DFT results

As2NiW (space group P6_3/mmc) by DFT-HSE06 -> elastic stiffness coefficient c33 283.4 GPa, elastic stiffness coefficient c44 133.7 GPa, ν_VRH 0.280, longitudinal acoustic velocity (polycrystalline average) 5.276 km s⁻¹, transverse sound velocity vt of the polycrystalline aggregate 2.915 km s⁻¹, Debye characteristic temperature from elastic data 392.4 K
Co6LaSn4 (space group P-6m2) by r2SCAN with spin–orbit coupling -> spin-only magnetisation 0.54 T
Fe4NbW (space group F-43m) by DFT-r2SCAN -> W-projected spin moment magnitude from a calculation with spin-orbit coupling 0.19 μ_B, Fe-projected spin moment magnitude from a calculation with spin-orbit coupling 2.52 μ_B, net spin moment with SOC 9.73 μB per formula unit
Bi3In5S12 (space group C2/m) by DFT-r2SCAN -> elastic constant C46 0.2 GPa
Pb3Se2SnTe2 (space group P4/mmm), -0.75% [110] uniaxial strain by BLYP -> total energy per atom referenced to zero strain 0.583 meV atom⁻¹, uniaxial stress σ (positive in tension) -0.722 GPa
MgMn4P2 (space group Cmmm) by DFT-r2SCAN -> ε2^inter(0.5 eV) 21, ε2^inter(0.75 eV) 37, ε2^inter(1 eV) 23, ε2^inter(1.25 eV) 26, ε2^inter(1.5 eV) 22, ε2^inter(2 eV) 20
ordered Ca6Sn0.125Ge0.875O8 (space group Fm-3m) by DFT-r2SCAN -> net spin moment 0.00 μB/atom
CsReO4 (space group I41/a) by an optimally tuned hybrid with spin-orbit coupling -> calculated band gap 7.56 eV
CrCu2S8Ti3 (space group R-3m), substitutional Sb impurity at the S site (next to 1 Cu and 3 Ti), 1/16 substitution by DFT-HSE06 (remark: not the ground state) -> ΔE_sub 2.62 eV
INZn2 (space group Pnma) by G0W0 from r2SCAN -> calculated Eg,dir − Eg (G0W0, no excitonic effects) 0.05 eV
Fe5O12Ti3 (space group P1) by r2SCAN+U -> energy above the convex hull 20 meV atom⁻¹, density ρ 4.88 g/cc
C4MoSi2Ta (space group P3m1), 40% unlike-species pairs, P3m1 ordering by DFT-PBEsol -> DOS within ~0.4 eV of EF 0.441 states/eV per atom, energy relative to the P3m1 ordering with 20% unlike pairs 104.3 meV atom⁻¹
C17H15N3S2 (space group P-1) by r2SCAN+rVV10 -> mh* at 29° from [10−1] 19 mₑ, hole mass 17° off the (010) normal 37 mₑ
BrC3Cl5Y6 (space group Cm) by PET-MAD-S 1.6+D3(BJ) (machine-learned potential) -> enthalpy of formation -1.86 eV/atom
Br3EuRb (space group I4/mcm) by r2SCAN+rVV10 -> net spin moment 1.40 μB/atom
AlCTi2 (space group R3m), Al 2p core electrons, reference: aluminium, in space group 225 by DFT-r2SCAN -> binding energy below the Fermi energy 71.90 eV, core-level shift -0.80 eV, initial-state BE shift -0.90 eV, final-state relaxation component of ΔBE 0.10 eV
Al2Se4Zn (space group Imma) by DFT-HSE06 -> calculated smallest valence-to-conduction band separation at the same k-point 1.60 eV [experiment: Al2Se4Zn (I-4): band gap 3.52 eV (13 K, optical energy gap)]
Sb2Se3 (space group P2_1/m), negative charge carriers (e⁻) by HSE06 with spin–orbit coupling -> peak thermoelectric power factor per relaxation time at room temperature 6.3 ×10¹⁰ W/(m K² s), peak thermoelectric power factor per relaxation time at 600 K 20 ×10¹⁰ W/(m K² s), peak thermoelectric power factor per relaxation time at 900 K 36 ×10¹⁰ W/(m K² s)
tetragonal CaO2(001)/cubic InP(110) by r2SCAN+rVV10 with HSE06 band edges -> valence band discontinuity ΔEv (positive if higher in CaO2) -1.54 eV, conduction band discontinuity ΔEc (positive if higher in CaO2) 2.19 eV
Cl6IrLiNa2 (space group R3) by DFT-r2SCAN -> energy above the convex hull 20 meV atom⁻¹, cohesive energy of the solid 3.39 eV/atom, density ρ 3.21 g/cc, formation energy with SOC -1.529 eV/atom
FeCu2Ga4 (space group I4/mmm), -3% biaxial strain in the (100) plane by DFT-r2SCAN -> lowest optical-branch frequency at the BZ center (negative for an imaginary mode) 54.55 1/cm
CaF6Ir (space group C2/m) by r2SCAN+rVV10 -> calculated Eg (1L) 0.59 eV
Ru2YZn3 (space group P6/mmm) by DFT-r2SCAN -> density ρ 8.234 g/cc, mean nearest-neighbor separation 2.653 Å, unit cell dimension a 5.160 Å, cell length c 4.260 Å, average Ru-site bond length (6 nearest neighbors) 2.599 Å
Ca4MgAu (space group F-43m), Ag substituting for Mg, 1 in 4 by DFT-PBEsol -> DOS within ~0.4 eV of EF 0.917 states/eV per atom
InMg2Sr (space group Cmcm) by DFT-r2SCAN -> CIELAB lightness 81, CIE a* 0.00, color parameter b* 2, C*ab 2
C9H15NO7S (space group P1) by r2SCAN+rVV10 -> DOS effective mass md* of the conduction band 1.9 mₑ, conduction band effective density of states Nc at room temperature 6.5e+19 per cm³, energy separation to the next conduction band 0.74 eV, mh* 10 mₑ, hole DOS effective mass 7.9 mₑ, effective density of states in the valence band at room temperature 5.5e+20 per cm³
Ag4AlLa5 (space group P4/mmm) by DFT-PBEsol -> DOS within ~0.4 eV of EF 0.992 states/eV per atom
F5IrK (space group C2/c) by r2SCAN shifted to the HSE06 gap -> calculated absorption threshold measured from the band-gap energy 0.03 eV, direct absorption onset at α = 10 μm⁻¹ 4.07 eV, α_dir(589 nm) 0.00 per μm, theoretical maximum power conversion efficiency of a 0.5 μm thick solar cell from direct absorption 6.2 %
Hf3Sc5 (space group Pmm2) by DFT-r2SCAN -> plasma frequency 2.16 eV, rms band velocity at the Fermi level 2.23 ×10⁵ m/s, product of electrical resistivity ρ and carrier mean free path λ 24.8 ×10⁻¹⁶ Ω m², smallest principal plasma frequency 1.73 eV, largest principal plasma frequency 2.78 eV, resistivity–mean free path product along the best axis 15.5 ×10⁻¹⁶ Ω m²
Mg2PaSe6Tl3 (space group C2/m) by r2SCAN+rVV10 -> calculated band gap 1.32 eV
Mn3NiIr12 (space group P4/mmm) by DFT-r2SCAN -> PDOS(EF) of manganese 3d orbitals per eV per atom of Mn 0.57, PDOS(EF) of nickel 3d orbitals per eV per atom of Ni 0.57, PDOS(EF) of iridium 5d orbitals per eV per atom of Ir 0.92
La2Si3Zn2 (space group Cmcm) by DFT-r2SCAN -> DOS(EF) 0.35 per eV per atom